Calculated properties

Crystal, Symmetry, Case, measured, Theory, Remark, Result
ordered Mg₀.₅Cd₀.₅Se, R3m, "ε_[0001] = -3.6%, uniaxial", -, HSE06, -, volume 27 Å³ per atom
C3 Zn2 Zr5, R3̄m, -, -, PET-MAD-S 1.6 (machine-learned potential), without LO-TO splitting, top optical phonon 552 cm⁻¹
In1 Rh2 Sn2, Pmmn, -, -, r2SCAN, -, "electrons per atom (filled shells, Rh 4d) 8.5; band centre from the Fermi level (filled shells, Rh 4d) -2.65 eV; electrons per atom (filled shells, In 5s) 1.1; band centre from the Fermi level (filled shells, In 5s) -6.60 eV; electrons per atom (filled shells, In 5p) 2.0; band centre from the Fermi level (filled shells, In 5p) -4.16 eV"
In9 La2 Sr1, P4/mmm, -, -, r2SCAN, -, energy of formation -0.5 eV per atom
ordered LaRh₂Ge₁.₅Si₀.₅, P4̄m2, -, -, r2SCAN, -, states at the Fermi level 0.61 per eV per atom
O12 S1 Si2 Ta2, Cc, -, -, r2SCAN + spin-orbit coupling, -, valence spin splitting 0.00 meV; conduction spin splitting 75 meV
Rh4NiAu, P4/mmm, -, -, PBEsol, without LO-TO splitting, top optical phonon 246 cm⁻¹
Mg1 O12 Rb4 U3, Im3̄m, -, -, r2SCAN, -, "electrons per atom (filled shells, Rb 4p) 5.9; band centre from the valence band top (filled shells, Rb 4p) -8.54 eV; electrons per atom (filled shells, U 6d) 1.7; band centre from the valence band top (filled shells, U 6d) -2.80 eV; electrons per atom (filled shells, U 5f) 2.5; band centre from the valence band top (filled shells, U 5f) -1.61 eV"
VCr3Ga2C2, P3m1, -, -, r2SCAN + spin-orbit coupling, -, magnetic anisotropy constant 0.22 MJ/m³; magnetic anisotropy energy 0.042 meV per magnetic atom
B1 C2 Ta3, Cmcm, -, -, r2SCAN, -, energy of formation -0.8 eV per atom
NbIn4, Im-3m, -, -, r2SCAN, -, shear modulus 37 GPa; Young's modulus 92 GPa
P2 Sn1 Zn1, P31m, -, "P2 Sn1 Zn1 (chalcopyrite, I-42d): band gap 1.45 eV (300 K, direct, undoped), band gap 1.66 eV (at Γ)", HSE06, -, calculated least direct gap 1.34 eV; calculated band gap with spin-orbit coupling 1.32 eV
Au4 Cu3 In1, I4/mmm, -, -, r2SCAN, "metallic, and in good metals electrons carry most of the heat", bulk over shear modulus 6.58; longitudinal sound speed 3.43 km/s; transverse sound speed 1.22 km/s; mean sound speed 1.39 km/s; Debye temperature 165 K; minimum lattice thermal conductivity 0.52 W/(m K)
F6 Ni2 Rb1, Fd3̄m, -, -, r2SCAN+U, "metallic, and in good metals electrons carry most of the heat", bulk over shear modulus 2.04; longitudinal sound speed 5.08 km/s; transverse sound speed 2.77 km/s; mean sound speed 3.09 km/s; Debye temperature 380 K; minimum lattice thermal conductivity 1.0 W/(m K)
Al2 Ba1 C2, P3̄m1, -, -, LDA, -, volume 15 Å³ per atom
Gd1 H2 N1 O5, P2₁, -, "volume 10.11 Å³/atom (296 K, diffraction)", rev-vdW-DF2, -, volume 10 Å³ per atom
B2 S6 Sn1 Sr1, R3̄, -, -, r2SCAN, -, highest polar longitudinal frequency 873 cm-1
Br1 Cl3 H2 Np2, Pm, -, -, r2SCAN+rVV10, -, nearest neighbours (Np–H) 2.25 Å; nearest neighbours (H–Cl) 2.83 Å; nearest neighbours (Np–Cl) 2.83 Å; nearest neighbours (H–Br) 2.96 Å
ordered Cs₁.₅Rb₀.₅NaAs, P3m1, -, -, PET-OMAD-S (machine-learned potential), without LO-TO splitting, top optical phonon 147 cm⁻¹
Ca2SnO4, Pbam, holes, -, r2SCAN + spin-orbit coupling, -, Seebeck coefficient at 600 K (doping 1e+18 per cm³) 855 μV/K; Seebeck coefficient at 600 K (doping 1e+19 per cm³) 656 μV/K; Seebeck coefficient at 600 K (doping 1e+20 per cm³) 458 μV/K; Seebeck coefficient at 600 K (doping 1e+21 per cm³) 262 μV/K
La3Zn2Ge4, C2/m, -, -, r2SCAN, -, resistivity times mean free path along worst axis 35.1 ×10⁻¹⁶ Ω m²
amorphous Se₅₉Ge₃₆Si₅, -, -, -, r2SCAN with HSE06's shift, a learned potential made the glass, refractive index at 1550 nm 2.842
C₁₈H₁₆Cl₂, P1̄, -, -, r2SCAN+rVV10, -, mean electron mass 4.20 electron masses
lithium niobate-type MgTiO₃, -, -, -, SCAN, -, hole mass (harmonic mean over directions) 1.917 m_e